* La12Co6Ni (Im-3): r2SCAN meta-GGA volume 26.7 Å³ per atom
* Heusler MnFe2Si: MACE-MPA-0 (machine-learned potential) volume 10.9 Å³ per atom [expt.: volume = 10.92 Å³/atom (diffraction)]
* LaRh2P2 (P4/nmm, tetragonal): r2SCAN meta-GGA volume 17.0 Å³ per atom
* Y3Fe2Si4 (C2/m, monoclinic): r2SCAN meta-GGA volume 18.2 Å³ per atom
* RhNi7 (Fm-3m, cubic): HSE06 hybrid DFT volume 11.7 Å³ per atom
* CsZnSnBr5 (C2/c, monoclinic): r²SCAN+rVV10 volume 36.6 Å³ per atom
* MgPb3S3Se (Cm, monoclinic): DFT (PBEsol) volume 24.4 Å³ per atom
* BaAgCuAs2 (I-4m2, tetragonal): r2SCAN meta-GGA volume 22.0 Å³ per atom
* NaLi3SiO4 (I41/a): r2SCAN meta-GGA volume 10.1 Å³ per atom [expt.: volume = 10.20 Å³/atom (293 K, diffraction)]
* La5Ge2P2 (Cmce, orthorhombic): r²SCAN+rVV10 volume 27.1 Å³ per atom
* chalcopyrite ZnSiAs2: r²SCAN+rVV10 volume 21.2 Å³ per atom
* TaBSe (R-3m, rhombohedral): r²SCAN+rVV10 volume 15.0 Å³ per atom